SrCaSn2P2 (P4mm); r2SCAN+rVV10; calculated band gap in the presence of spin-orbit coupling 0.00 eV
RuScGe (P-62m); r2SCAN; interband part of Im ε(ω) at a photon energy of 3 eV 21; interband part of Im ε(ω) at a photon energy of 5 eV 7.8
AlNiSc2 (P4/mmm); r2SCAN; interband part of Im ε(ω) at a photon energy of 3 eV 14; interband part of Im ε(ω) at a photon energy of 5 eV 9.3
P4/mmm K2PtCl4(100) on Fdd2 Ag2O3(110); r2SCAN+rVV10 with HSE06 band edges; valence band lineup (film measured from the substrate) 0.36 eV; conduction band lineup (film measured from the substrate) 1.73 eV
Ti2Pb3O7 (Cmc21); HSE06; calculated band gap 3.5 eV
Mg3Sb2As4 (P-3m1); r2SCAN+rVV10; calculated density 4.87 g/cm^3; decomposition energy ΔEd (compound minus competing phases) 42 meV per atom; cohesive energy per atom 2.99 eV per atom; DOS(EF) 0.11 per eV per atom
IrSr3Ba (Pmn21); r2SCAN+rVV10; mean Ba Bader volume 44.9 Å^3; mean Sr Bader volume 40.4 Å^3; mean Ir Bader volume 59.7 Å^3
Sn6Bi2Se9 (Cmcm); r2SCAN+rVV10; energy above the convex hull 34 meV per atom; cohesive energy per atom 3.39 eV per atom; calculated density 6.50 g/cm^3; DFT+SOC formation energy -0.399 eV per atom [observed: Sn6Bi2Se9 (orthorhombic): density 6.51 g/cm³ (calculated from X-ray cell)]
Ga3ZnCdAs3S2 (Pmn21); HSE06 with spin-orbit coupling, on the junction's k-mesh; calculated energy gap Eg of the crystal forming the junction (spin-orbit interaction included) 1.27 eV
MgCdHg2Se4 (I-42m); GLLB-SC; hole effective mass (harmonic mean over directions) 0.211 m0
InGdPtGe2 (I-4m2); r2SCAN; total magnetic moment per atom 1.4 Bohr magnetons per atom
NpMgCa2N4 (I4/mmm), 300 K; r2SCAN; 50% quantile of the κL-weighted phonon frequency distribution 61 cm-1; 90% quantile of the κL-weighted phonon frequency distribution 259 cm-1
C18H26Cl2N2 (P-1); r2SCAN+rVV10 shifted to the HSE06 gap; photon energy at which the direct absorption coefficient reaches 1 μm⁻¹ 3.48 eV; calculated onset energy in excess of the band gap Eg 0.12 eV; photon energy at which the direct absorption coefficient reaches 10 μm⁻¹ 4.39 eV; 589 nm absorption coefficient due to k-conserving transitions 0.00 per μm; ideal solar cell efficiency η (thickness L = 0.5 μm, direct absorption) 1.3 %
CsGaSn2F8 (P-1); r2SCAN; energy above the convex hull 53 meV per atom; cohesive energy per atom 4.09 eV per atom; calculated density 4.47 g/cm^3; DFT+SOC formation energy -2.663 eV per atom
Zr3HgO (Cmcm); r2SCAN; volume per atom 18 Å^3/atom
BaZnIn4 (Cmcm); r2SCAN; absorption cross section per unit volume of a small sphere in water from 400 to 700 nm 12 μm²/μm³; absorption cross section per unit volume of a small sphere in water from 700 to 1350 nm 3.2 μm²/μm³
CdMnTe2 (R3m); LDA (remark: not the ground state); calculated band gap 0.2 eV [observed: CdMnTe2 (alloy, F-43m): band gap 2.2 eV (293 K, optical absorption edge)]
monolayer MoTe2 supported on CoSi2(110); r2SCAN+rVV10; ideal work of separation (unrelaxed) 0.872 J m⁻²; vertical distance between the monolayer and the surface 2.624 angstrom; contact work function 5.087 eV; vacuum level (VL) shift due to the added sheet -0.928 eV
Cs5HBr3F (Cm); HSE06 (remark: doubtful: it includes the strain energy of another functional's geometry); formation energy -1.7 eV per atom
Cu2ZnSiTeSe3 (Cm); HSE06 + spin-orbit coupling; σ/τ at zero doping and T = 900 K 0.0019 ×10¹⁸ per Ω m s
LaBa2SbO6 (R-3), F atom occupying an O lattice site; r2SCAN with HSE06 band edges; zero-phonon line (ZPL) for hole capture at q = -1 3.63 eV; Franck–Condon relaxation energy on hole trapping by the -1 charge state 1.37 eV; mean phonon energy ħω for hole capture at q = -1 53 meV; lower-bound Huang-Rhys factor for capture of a hole by the defect with charge -1 25.9; classical nonradiative hole-trapping barrier (defect charge -1 before capture) 0.93 eV; photoluminescence peak energy for radiative recombination of a valence-band hole with the defect in charge state -1 2.26 eV
CaUO8Se2 (P-1); r2SCAN + spin-orbit coupling; valence-band spin splitting 0.00 meV; spin-splitting coefficient αVB 0.00 eV Å; conduction band spin-splitting energy 0.00 meV; k-linear conduction-band spin-splitting coefficient 0.00 eV Å
AlTa11N12 (R32), (11-20) surface; LDA; surface energy γ 2.7 J m⁻²
Sc3GeN (P4/mbm); r2SCAN; absorption cross section per unit volume of a small sphere in water from 400 to 700 nm 13 μm²/μm³; absorption cross section per unit volume of a small sphere in water from 700 to 1350 nm 8.2 μm²/μm³